DFT results

Formula; Space group; Case; measured; Theory; Remark; Result
CoNi3; R-3m; +0.8% biaxial strain in the (0001) plane; unstrained CoNi3 (alloy, Fm-3m): ordered moment = 1.9 μB (for Co, neutron diffuse scattering); HSE; -; "density of states within about 0.2 eV of the Fermi level 0.432 states/eV per atom; spin polarisation near the Fermi level -48.81 %; largest spin moment on one atom 2.128 μB; energy relative to the unstrained cell 21.49 meV/atom; mean in-plane stress, positive in tension 7.831 GPa"
KPt2S3; No. 166; -; -; r²SCAN; -; "shear modulus 17 GPa; Young's modulus 45 GPa"
BeGa5SiBAs8; P-42m; -; -; r²SCAN; -; volume 20.4 Å³/atom
Al10Mg7; No. 166; -; -; r²SCAN; -; "plasma frequency 5.18 eV; rms Fermi velocity 7.49 ×10⁵ m/s; resistivity times mean free path 14.7 ×10⁻¹⁶ Ω m²; lowest plasma frequency 4.50 eV; highest plasma frequency 5.48 eV; resistivity times mean free path along best axis 13.5 ×10⁻¹⁶ Ω m²"
A15 Cr; -; temp. 600 K; -; r²SCAN; "metallic, and in good metals electrons carry most of the heat; by r2SCAN, their part is 34 W/(m K) at 300 K; the lattice part leaves out scattering by electrons, so may be too high"; "lattice thermal conductivity 50 W/(m K); isotopically pure lattice thermal conductivity 55 W/(m K); lattice thermal conductivity in 100 nm grains 33 W/(m K); lattice thermal diffusivity 14 mm²/s; isochoric heat capacity 3.50 MJ/(m³ K); heat capacity weighted anharmonic linewidth percent of frequency 0.22"
NiP8W; No. 163; -; -; HSE; -; theoretical band gap with spin-orbit coupling 0.00 eV
Au4Fe; No. 87; (121) facet; -; r²SCAN; -; surface energy 1.04 J/m2
FeNaO3; No. 167; -; -; PBEsol+SOC; "not the ground state; doubtful: the gap is so narrow that the bands may be crossed or inverted"; theoretical band gap 0.06 eV
C4Y3; No. 128; temp. 300 K; -; r²SCAN; "metallic, and in good metals electrons carry most of the heat; the lattice part leaves out scattering by electrons, so may be too high"; "lattice thermal conductivity (a) 3.9 W/(m K); lattice thermal conductivity (b) 3.9 W/(m K); lattice thermal conductivity (c) 2.5 W/(m K)"
SeTe3; No. 123; -; -; r2SCAN+rVV10; -; "width of hyperbolic range 0.00 eV; mean interband ε2 from 800 to 2500 nm 22"
Bi2O24P6Ti3; No. 146; -; -; r²SCAN; -; "bulk over shear modulus 1.82; longitudinal sound speed 5.03 km/s; transverse sound speed 2.83 km/s; mean sound speed 3.15 km/s; Debye temperature 398 K; minimum lattice thermal conductivity 1.1 W/(m K)"
BiCuPb; No. 216; -; -; optB88-vdW; -; lowest optical phonon at the zone centre (negative if imaginary) 60.12 cm⁻¹
As2PdSe6Tl2; No. 147; -; -; r2SCAN+rVV10; -; "nearest neighbours (As–Se) 2.40 Å; nearest neighbours (Pd–Se) 2.52 Å; nearest neighbours (Tl–As) 3.19 Å"
AuMgZnZr; No. 216; -; -; HSE; -; "density of states within about 0.2 eV of the Fermi level 0.354 states/eV per atom; mean Fermi velocity 6.627 10⁵ m/s"
Am2KNbO6; No. 12; -; -; r2SCAN shifted to the HSE06 gap; -; "refractive index at long wavelengths 2.02; electronic permittivity 4.07; refractive index at 589 nm 2.07; birefringence at long wavelengths 0.021; birefringence at 589 nm 0.025; Abbe number 22"
Ir2Si4Y3; No. 12; -; -; r²SCAN; -; volume 18.7 Å³/atom
La5In3Br; P63/mcm; -; -; r²SCAN; -; "nearest neighbours (La–Br) 3.15 Å; nearest neighbours (La–In) 3.36 Å"
AlCaOY2; No. 123; -; -; DFT-LDA; -; volume 20.2 Å³/atom
AuFrPo; No. 51; -; -; r2SCAN+rVV10; -; "energy above hull 0.0 meV/atom; density 8.35 g/cm³; formation energy with spin-orbit coupling -0.557 eV/atom"
PdPtSi; P63mc; -; -; r²SCAN; -; volume 15.1 Å³/atom
Co5Ti; No. 8; -; -; GGA-PBEsol; -; "longitudinal speed of sound in a polycrystal 6.221 km/s; transverse speed of sound in a polycrystal 3.185 km/s; elastic Debye temperature 478.6 K"
Ga2Pd9Sb; No. 123; -; -; r²SCAN; -; "states at the Fermi level per eV per atom of its element (Pd 4d) 0.71; states at the Fermi level per eV per atom of its element (Ga 4s) 0.18; states at the Fermi level per eV per atom of its element (Ga 4p) 0.17; states at the Fermi level per eV per atom of its element (Sb 5s) 0.033; states at the Fermi level per eV per atom of its element (Sb 5p) 0.23"
O6Ra2WZn; No. 225; -; -; HSE; -; lowest optical phonon at the zone centre (negative if imaginary) 98.26 cm⁻¹
Ge2Se6Te; No. 12; under biaxial strain of +0.8% in the (010) plane; -; OFR2; -; density of states within about 0.2 eV of the Fermi level 0.155 states/eV per atom